DFT results

* hexagonal Ho3CuGeS7 (space group P63), (10-10) face: DFT (r2SCAN) specific surface energy 0.68 J/m^2
* Na2OsO4 (space group P-62m): r²SCAN shifted to the HSE06 gap no(589 nm) 2.28, nc(589 nm) 2.48
* cubic CoSeS (space group P213), (001) face, 5.6 Å film: vdW-DF-cx total magnetic moment per atom 0.33 μ_B/atom
* Na3TeO3F3 (space group R3), at 3 GPa: DFT (r2SCAN) (remark: without LO-TO splitting) highest-frequency Γ mode without LO–TO splitting 809 cm⁻¹
* tetragonal ScZr2Mn (space group I4/mmm): DFT (r2SCAN) elastic stiffness constant C11 85.4 GPa, elastic stiffness constant C12 73.2 GPa, elastic stiffness constant C13 59.6 GPa, elastic stiffness constant C33 107 GPa, elastic stiffness constant C44 52.8 GPa, elastic stiffness constant C66 44.1 GPa
* GaP0.1875As0.8125/Al0.375Ga0.625As0.875P0.125 heterostructure grown on GaAs0.875Sb0.125(001): HSE06 + spin-orbit coupling conduction band offset ΔEc (positive if lower in the first layer) 0.247 eV, valence band offset ΔEv (positive if lower in the second layer) 0.202 eV, calculated band gap Eg of the first layer 1.311 eV, calculated band gap Eg of the second layer 1.760 eV
* AlN, In migration by the vacancy mechanism, wurtzite, on Al's site, paired with a vacancy of Al, charge -3: DFT (r2SCAN) (remark: this method missed its lab check) hopping barrier within the (0 0 1) plane 2.42 eV
* monoclinic C16H14N2OS2 (space group C2): r²SCAN+rVV10 effective electron mass at 6° to the ab-plane normal 5.4 m_e, electron effective mass me* at 6° from a 22 m_e, me* along b 42 m_e
* amorphous In0.54Sn0.3Zn0.16O1.57: r²SCAN+rVV10 (remark: a learned potential made the glass; this method failed its lab check; its conductivities tend to be low) Allen-Feldman thermal conductivity at 300 K 0.798 W m-1 K-1, thermal diffusivity α at 300 K 0.320 mm²/s
* hexagonal CsK4AuBi2 (space group P63/mmc): r²SCAN+rVV10 elastic stiffness constant C11 26.0 GPa, elastic stiffness constant C12 12.1 GPa, elastic stiffness constant C13 4.9 GPa, elastic stiffness constant C33 39.4 GPa, elastic stiffness constant C44 0.1 GPa
* rhombohedral Sc4Rh2PdZn (space group R-3m): DFT (r2SCAN) reflection dip wavelength λ_dip 470 nm, reflectivity at the dip 29 %
* monoclinic DyCl3 (space group C2/m): DFT (r2SCAN) E_form -2.63 eV atom⁻¹ [experiment: formation enthalpy = -983.2 kJ/mol]
* cubic Sr6AlFeO2 (space group Fm-3m), -0.5% uniaxial strain along [111]: BEEF-vdW (remark: doubtful) E(ε) − E(0) 0.161 meV per atom, axial stress under uniaxial loading (tensile positive) -0.341 GPa
* tetragonal NbNi6Al (space group P4/mmm): DFT (r2SCAN) energy of the highest-frequency phonon mode 43 meV
* monoclinic HgZn2Se3 (space group Cc), Al atom occupying a Zn lattice site, site 4a at 0.0 0.42 0.0, in the growth that favours it most: r²SCAN+rVV10 with HSE06 band edges E_form (EF at midgap) -0.13 eV
* ilmenite MgTiO3: optB86b-vdW E_form -3.16 eV atom⁻¹ [experiment: formation enthalpy = -1570 kJ/mol (298 K, Kubaschewski's thermochemical tables)]
* orthorhombic Nb4Al (space group Fmmm): DFT (r2SCAN) (remark: metallic, and in good metals electrons carry most of the heat) B/G ratio 2.84, longitudinal sound velocity vL 5.68 km s⁻¹, transverse elastic wave velocity vt 2.78 km s⁻¹, average acoustic velocity 3.12 km s⁻¹, TD 357 K, lower limit of lattice thermal conductivity 0.93 W m-1 K-1
* Cs2LaYSe4 (space group P2/m): r²SCAN+rVV10 me* along b 0.49 m_e, electron eff. mass (8° off the (100) normal) 0.54 m_e, me* at 8° from c 0.62 m_e
* trigonal PtTe2 (space group P-3m1), -1% uniaxial strain along [11-20]: HSE12+SOC V/N 25.9 A^3/atom [experiment: unstrained PtTe2 (P-3m1): volume = 24.43 Å³/atom (diffraction)]
* triclinic C12H16Cl2N2Si (space group P-1): r²SCAN+rVV10 elastic stiffness constant C44 9.0 GPa, elastic stiffness constant C55 9.5 GPa, elastic stiffness constant C66 8.4 GPa, elastic stiffness constant C14 1.3 GPa, elastic stiffness constant C15 2.0 GPa, elastic stiffness constant C16 -2.1 GPa
* orthorhombic-I ZrO2 (space group Pbca): DFT (r2SCAN) lattice parameter a 5.099 angstrom, b-axis lattice constant 10.09 angstrom, unit-cell edge length c 5.270 angstrom, mass per unit volume 6.036 g/cm³, mean nearest-neighbor separation 2.086 angstrom [experiment: a = 10.086, b = 5.261, c = 5.091 Å (powder, time-of-flight neutron diffraction, on the paper's own axes); ZrO2 (phase not stated): density = 6.1 g/cm³ (structural zirconia ceramic)]
* Fm-3m K2PdCl6(111) on R-3m Bi2Te2Se(0001): r²SCAN+rVV10 work of separation per unit area 0.23 J/m^2, minimum interfacial distance 3.47 angstrom, dipole potential step across the interface 0.45 eV
* orthorhombic Nb4Mo3Fe (space group Pmmm): DFT (r2SCAN) B0 203 GPa
* rhombohedral BP (space group R-3m): TM V/N 11.5 A^3/atom [experiment: BP (F-43m): volume = 11.68 Å³/atom (diffraction)]